First-principles data

Compound  Space group  System  Method  Result  measured
triclinic rubidium silver osmium bromide (RbAg2OsBr8)  P-1  -  r2SCAN+rVV10  states at the Fermi level per eV per atom of its element (Ag 4d) 0.33; states at the Fermi level per eV per atom of its element (Os 5d) 0.93; states at the Fermi level per eV per atom of its element (Br 4p) 0.29  -
S  Cmcm  at 6 GPa  rev-vdW-DF2  volume 19.4 Å³ per atom  S (Fddd) at ambient pressure: volume = 26.15 Å³/atom (293 K, diffraction)
orthorhombic Ta-Ru-Pd compound Ta3Ru3Pd2  Pmmm  (100) plane strained biaxially by -2.25%, remaining dimensions unchanged  DFT-r2SCAN  density of states within about 0.2 eV of the Fermi level 0.668 states/eV per atom; energy relative to the unstrained cell 29.29 meV/atom; mean in-plane stress, positive in tension -14.25 GPa  -
triclinic Sr-In compound Sr8In3  P-1  -  DFT-r2SCAN  volume 40.9 Å³ per atom  -
Heusler Co2MnGa  -  +4.5% axial strain along [111] at fixed cross-section  DFT-PBEsol  lowest optical phonon at the zone centre (negative if imaginary) 195.4 cm⁻¹  -
Sr2CaGeN  P4/mmm  -  r2SCAN+rVV10  quadrupole coupling size (Ca) 11.7 MHz; highest NQR line (Ca) 2.50 MHz; field gradient Vzz (Ge) 8.11 ×10²¹ V/m²; field gradient's asymmetry (Ge) 0.00; quadrupole coupling size (Ge) 38.4 MHz; highest NQR line (Ge) 6.40 MHz  -
orthorhombic ordered In0.25Al0.75P  Amm2  -  vdW-DF3-opt2  computed smallest direct gap 1.454 eV  -
L12 TiPt3  Pm-3m  -  DFT-r2SCAN  formation energy -0.92 eV per atom  -
cubic CsPbBr3 (100) covered by monoclinic Ga2O3 (100)  -  -  r2SCAN+rVV10 with HSE06 band edges  valence offset (film less substrate) -2.91 eV  -
trigonal ordered CdTe0.8Se0.2  P3m1  -  r2SCAN+rVV10  density 5.74 g/cm³; energy above competing phases 14 meV/atom; cohesive energy 2.48 eV/atom  -
tetragonal Y-Sc-Cu compound YScCu2  P4/mmm  -  PET-OMat-S (machine-learned potential)  elastic constant C44 37.23 GPa; Poisson's ratio (Hill average) 0.310; longitudinal speed of sound in a polycrystal 4.614 km/s; transverse speed of sound in a polycrystal 2.421 km/s; elastic Debye temperature 302.3 K  -
monoclinic KSnPS4  P21/c  indium substituting for tin  r2SCAN with HSE06 band edges  transition level above valence band (+1/-1) 1.25 eV; transition level below conduction band (+1/-1) 1.31 eV  -
tetragonal InSb4F13  I-4  -  DFT-HSE06  electronic permittivity 2.77; refractive index 1.66; birefringence 0.029; reflectance below the gap 0.062; electronic polarisability 26.4 Å³ per formula unit  -
LiAcSnSe3  P21/m  119Sn Mössbauer spectrum  r2SCAN+rVV10  isomer shift against CaSnO3 or SnO2 (Sn) 3.87 mm/s; quadrupole splitting (Sn) 0.68 mm/s; field gradient Vzz (Sn) -8.19 ×10²¹ V/m²; field gradient's asymmetry (Sn) 0.07  -
orthorhombic calcium scandium hafnium nitride (CaScHf2N4)  Imma  -  PET-MAD-S 1.6 (machine-learned potential)  volume 12.1 Å³ per atom  -
Y2MgGeO6  R-3  -  DFT-r2SCAN  energy above hull 52 meV/atom; cohesive energy 6.18 eV/atom; density 5.63 g/cm³  -